Calculated properties

According to r2SCAN + spin-orbit coupling, p-type conduction in tetragonal barium magnesium disilicate (remark: The holes are so heavy that they may hop rather than move in bands, which the calculation assumes) has a thermopower S with 1e+18 carriers/cm³ at 300 K of 779 μV/K, a thermopower S with 1e+19 carriers/cm³ at 300 K of 581 μV/K, a thermopower S with 1e+20 carriers/cm³ at 300 K of 382 μV/K and a thermopower S with 1e+21 carriers/cm³ at 300 K of 182 μV/K.
According to r2SCAN, Zr4VN4 (I4/m) has an avg. Bader vol. (Zr) of 12.7 Å^3, an avg. Bader vol. (V) of 14.9 Å^3 and an avg. Bader vol. (N) of 12.2 Å^3.
At the r2SCAN level, tetragonal Ag1 Pt4 Si3 Sr2 (P4̄m2, no. 115) shows an ε_1 at 633 nm of -7.5 and an absorptive part ε_2 of the complex permittivity for 633 nm light of 12.
According to r2SCAN+U+rVV10, monoclinic Ca1 Cl6 Fe1 Tl2 (P2₁/c, no. 14) has an E_above_hull of 20 meV per atom, a density of 4.56 g/cc and a formation energy per atom including spin-orbit coupling of -1.619 eV per atom.
According to r2SCAN+D4, tetragonal Cu1 Ga2 Li1 Se4 (I4̄, no. 82) has a directionally averaged hole effective mass (harmonic mean) of 0.467 m0.
At the HSE06 level, orthorhombic Ge7 Sn3 (Imm2, no. 44) shows an E_form of 0.05 eV per atom.
At the HSE06 + spin-orbit coupling level, n-type carriers in germanium-I shows a thermopower S with 1e+18 carriers/cm³ at 900 K of -435 μV/K, a thermopower S with 1e+19 carriers/cm³ at 900 K of -380 μV/K, a thermopower S with 1e+20 carriers/cm³ at 900 K of -201 μV/K and a thermopower S with 1e+21 carriers/cm³ at 900 K of -94 μV/K.
According to r2SCAN+D3(BJ), rhombohedral carbonyl sulfide (R3m, no. 160) (P = 1 GPa) (remark: without LO-TO splitting) has an ω_max(Γ) of 2051 cm^-1. Experimentally, COS (R3m) has a highest zone-centre phonon of 2004 cm⁻¹ (film, 65 K, infrared transmission at normal incidence).